{"formula": "K₂SiN₂", "sg": "Ibam", "xc": "r2SCAN meta-GGA", "volume [Å³/atom]": 16.5}
{"formula": "C₃H₁₂GaN", "sg": "R3m", "case": "pressure: 4 GPa", "xc": "BEEF-vdW", "volume [Å³/atom]": 8.1, "experiment": "C3H12GaN (R3m) at ambient pressure: volume 9.78 Å³/atom (150 K, diffraction)"}
{"formula": "BaZn₂P₂", "sg": "I4/mmm", "xc": "r2SCAN meta-GGA", "volume [Å³/atom]": 21.3, "experiment": "volume 21.37 Å³/atom (diffraction)"}
{"formula": "Lu₆TaO₁₂", "sg": "R-3", "case": "(0001) biaxial strain, ε = -1%", "xc": "PET-OMat-S (machine-learned potential)", "volume [Å³/atom]": 12.7}